Calculated properties

## ordered FeIr2Ga0.5Al0.5 [#123]
r²SCAN results
N(E_F) with SOC: 0.50 per eV per atom

## SeSiY2 [#166]
SevenNet-0 (machine-learned potential) results
ΔH_f: -1.32 eV/atom

## Ta3Te2 [#139]
r²SCAN results
K_0: 53 GPa

## Co6AlSi [P4/mmm]
r²SCAN results
atomic volume: 10.9 Å³ per atom

## RhPdAs [P4/nmm], +1.6% uniaxial strain along [100], other dimensions held
HSE results
density of states within about 0.2 eV of the Fermi energy: 0.129 states/eV per atom
strain energy E_s: 2.797 meV atom⁻¹
uniaxial stress (+ tensile, − compressive): 3.591 GPa

## sodium triniobate (NaNb3O8) [#206]
HSE results
atomic volume: 10.7 Å³ per atom
expt.: NaNb3O8 (Pmmn): volume = 14.05 Å³/atom (diffraction)

## AlMo4 [#87]
HSE results
elastic stiffness constant C33: 418.7 GPa
elastic stiffness constant C44: 134.4 GPa
VRH Poisson's ratio: 0.279
polycrystalline P-wave velocity: 6.789 km s⁻¹
isotropic aggregate V_S: 3.756 km s⁻¹
Debye temperature from elastic constants: 502.8 K

## BaSr3N2H2 [Cm]
HSE results
calculated E_g: 2.47 eV

## La2Zn2SiGe [C2221]
HSE results
remark: doubtful: the cells may differ in a second way, such as a distortion that only some of them made, so their differences needn't come from the stated change
ΔE_mix vs. I-4m2 LaZnSi and I-4m2 LaZnGe: 0.541 meV atom⁻¹

## Ga2Te5 [I4/m], N on Te's site, site 8h at 0.19 0.33 0, in the growth that favours it most
r²SCAN+rVV10 with HSE06 band edges results
E_form at the VBM (q = 0): 3.35 eV
E_form at the VBM (q = -1): 3.37 eV

## Fm-3m Xe(111) on R-3m B(10-11)
r²SCAN+rVV10 results
ideal work of separation (W_sep): 0.262 J/m²
shortest interatomic distance across the interface: 2.50 Å
interfacial dipole shift: -1.26 eV

## Cs5H2F3 [C2/m]
r²SCAN+SOC results
SOC-corrected r2SCAN band gap: 3.61 eV

## CaCl6Cs2V [#225]
r²SCAN+U+rVV10 shifted to the HSE06 gap results
direct absorption edge (α = 10 μm⁻¹): 5.87 eV
α at 589 nm (direct transitions only): 0.00 per μm
maximum theoretical PV efficiency for a 0.5-micrometer-thick absorber (direct absorption only): 0.0 %

## Ba3OS2(10-13) slab [#164], terminated by a half layer of O, with Ba beneath
r²SCAN+rVV10 results
occupied surface-state level above the bulk VBM: 0.20 eV
isotropic surface stress f (tensile positive): 0.1 N/m

## strontium peroxide (SrO2) [#15], S_O defect, in equilibrium with the host's decomposition products
r²SCAN with HSE06 band edges results
remark: further charges may be stable
E_form at the VBM (q = +1): 5.74 eV
E_form at the VBM (q = 0): 7.39 eV

## Ca3O12Si3Y2 [#230], at 300 kelvin
r²SCAN results
heat-carrier mean free path (median): 14 nm
thermal-conductivity-weighted median phonon group velocity: 3.4 km s⁻¹
thermal-conductivity-weighted median phonon lifetime: 4.2 ps

## Br4Cl2Zr3 [#156]
r²SCAN+rVV10 results
average electron effective mass: 0.76 m_0

## CaYAu4 [Amm2]
r²SCAN results
interband imaginary permittivity ε″ at 3 eV: 7.8
interband imaginary permittivity ε″ at 5 eV: 6.6

## Zr4Nb4SnGe3 [Amm2]
r²SCAN results
density of states within about 0.4 eV of the Fermi energy: 0.526 states/eV per atom
maximum phonon frequency at Γ (simulation cell): 276.4 cm⁻¹

## Cu2S3SiTeZn [#38], Cm ordering, 42% unlike pairs
r²SCAN results
remark: doubtful: it includes the strain energy of another functional's geometry
ΔH_f: -0.52 eV/atom

## Ag2Ge2Y [#139]
r²SCAN results
calculated E_g: 0.00 eV

## RbBaP [P4/nmm]
GW (G0W0@r²SCAN) results
calculated E_g: 1.81 eV

## Na3LiZr3Se8 [R-3m]
r²SCAN shifted to the HSE06 gap results
n_o(589 nm): 3.41
n (E ∥ c, λ = 589 nm): 2.81

## BaCoGe2Ni [#119]
r²SCAN results
electric field gradient (EFG) V_zz at barium nuclei: -9.26 ×10²¹ V/m²
(V_xx − V_yy)/V_zz at the Ba site: 0.01
absolute value of the nuclear quadrupole coupling constant of barium: 52.8 MHz
highest nuclear quadrupole resonance frequency of barium: 26.4 MHz
electric field gradient (EFG) V_zz at cobalt nuclei: -1.25 ×10²¹ V/m²
(V_xx − V_yy)/V_zz at the Co site: 0.08

## GdO2SSm [#156]
r²SCAN results
remark: 4f levels left out
E_hull: 1 meV atom⁻¹
ρ: 7.07 g cm⁻³
net moment μ_net not counting the samarium 4f electrons: 0.00 μB per formula unit

## Co4Ru5 [#139], ε = +2% along [110], all other strain components zero
r²SCAN results
density of states within about 0.2 eV of the Fermi energy: 1.209 states/eV per atom
strain energy E_s: 6.719 meV atom⁻¹
uniaxial stress (+ tensile, − compressive): 8.967 GPa

## zirconium tetrachloride (ZrCl4) [#29]
r²SCAN+rVV10 shifted to the HSE06 gap results
refractive index at 589 nm for light polarized along a: 1.95
n (E ∥ b, λ = 589 nm): 1.94
n (E ∥ c, λ = 589 nm): 1.98

## CeSe6Sr2Tl3 [#12]
r²SCAN+rVV10 results
average volume of thallium atoms by Bader partitioning: 30.0 Å^3
average volume of strontium atoms by Bader partitioning: 19.5 Å^3
average volume of cerium atoms by Bader partitioning: 19.7 Å^3
average volume of selenium atoms by Bader partitioning: 35.8 Å^3

## CaGa2S4 [Fddd], Ga on Ca's site, site 8a at 0.12 0.12 0.12
HSE results
E(0/1+) - E_VBM: 1.45 eV
E_CBM - E(0/1+): 2.50 eV
E(1−/0) - E_VBM: 1.46 eV
E_CBM - E(1−/0): 2.49 eV

## PbZrS3 [Pnma]
r²SCAN results
valence-band separation E_v1 − E_v2: 0.00 eV

## CaO4Ti2(100) slab [#63], CaO4Ti2-terminated, with CaO4Ti2 beneath
r²SCAN+U results
surface energy per unit area: 1.74 J/m²

## HfS3Sr2 [#194]
HSE results
calculated E_g: 0.28 eV